Simulation summary

With r²SCAN, we obtain for Ag6W3O8(TeO3)4 (space group C2/c) a VB1–VB2 splitting of 0.00 eV.
With r2SCAN+U+rVV10, we obtain for Ag5NiCl12 (space group C2/m) a nickel electric field gradient (V_zz) of -3.34 ×10²¹ V/m², a (V_xx − V_yy)/V_zz at the Ni site of 0.01, a modulus of the nickel nuclear quadrupole coupling e²Qq/h of 13.1 MHz and a frequency of the uppermost Ni NQR line of 6.55 MHz.
Calculations on non-crystalline aluminum silicon strontium oxynitride (Si/(Al+Si+Sr) = 0.35, Sr/(Al+Si+Sr) = 0.12, N/(N+O) = 0.15) with a learned potential yield a ρ of 2.991 g/cc, a number density n of 77.426 atoms/nm³ and an average cation coordination number of 4.517.
With r²SCAN, we obtain for Hf2Pt3Cu (space group P4mm) an optical dielectric constant (real part, 633 nm) of 9.3 and an absorptive part ε_2 of the complex permittivity for 633 nm light of 7.3.
With mBEEF, we obtain for NiPt2Ag3Bi6 (space group R-3) a mean atomic volume of 23.4 Å³ per atom.
With r2SCAN+rVV10 shifted to the HSE06 gap, we obtain for Rb2K2BeP2 (space group R-3m) a refractive index for 589 nm light polarised normal to the c axis of 2.24 and a real part of the refractive index for E ∥ c at 589 nm of 2.71.
With PBEsol, we obtain for WMo5 (space group C2/m) a λ_e-ph of 0.395 and an electronic mean free path at T = 300 K of 12.95 nm.
Calculations on BiI2Cl (space group C2/m) with r2SCAN shifted to the HSE06 gap + spin-orbit coupling yield a refractive index n (λ → ∞) of 2.51, an optical permittivity ε_opt of 6.31, a RI at 589 nm of 3.06, a birefringence Δn at long wavelengths of 0.344, a birefringence at 589 nm of 0.784 and an absorption threshold for vertical transitions at α = 1 μm⁻¹ of 2.13 eV.
With HSE06, we obtain for the (0001) surface of CdI2-type TiCl2 (space group P-3m1) (ending in Cl over Ti, from the bulk band edges) a conduction band minimum below the vacuum level of 2.83 eV.
With r²SCAN, we obtain for UBN (space group Cmcm) a mass density of 12.22 g/cc, an E_compound − E_competing phases of -39 meV per atom, an atomisation energy per atom of 6.70 eV atom⁻¹ and a DOS at the Fermi level of 0.28 per eV per atom. In experiments on it, the density is 12.39 g/cm³ (orthorhombic, X-ray density from lattice parameters, X-ray diffraction).
With r2SCAN + spin-orbit coupling, we obtain for hole transport in lanthanum gallate (space group Imma) a largest ratio of power factor to scattering time at 300 K of 50 ×10¹⁰ W/(m K² s), a largest ratio of power factor to scattering time at 600 K of 76 ×10¹⁰ W/(m K² s) and a largest ratio of power factor to scattering time at 900 K of 85 ×10¹⁰ W/(m K² s).
With HSE06 with spin-orbit coupling, we obtain for ordered Mg0.25Hg0.75Te (space group P-43m) a calculated energy gap of 0.47 eV.
Calculations on perovskite calcium stannate with vdW-DF2 yield a mean atomic volume of 13.4 Å³ per atom. Experiment gives CaSnO3 (Pnma) a volume of 12.42 Å³/atom (diffraction).
With r2SCAN+U+rVV10, we obtain for Ag2CrBr6 (space group P-1) a mean atomic volume of 26.6 Å³ per atom.
With r2SCAN+rVV10, we obtain for C5H8N4O6 (space group P-1) an effective mass of electrons at an angle of 27° to [101] of 2.0 m₀, an effective mass of electrons at an angle of 17° to [10−1] of 4.0 m₀ and a m_e* at 2° from the (010) plane normal of 14 m₀.
Calculations on the Ba5Bi2O2(010) surface (space group C2/m) (11.1 Å slab) with r2SCAN+D3(BJ)-ATM yield a γ_surf of 0.54 J m-2.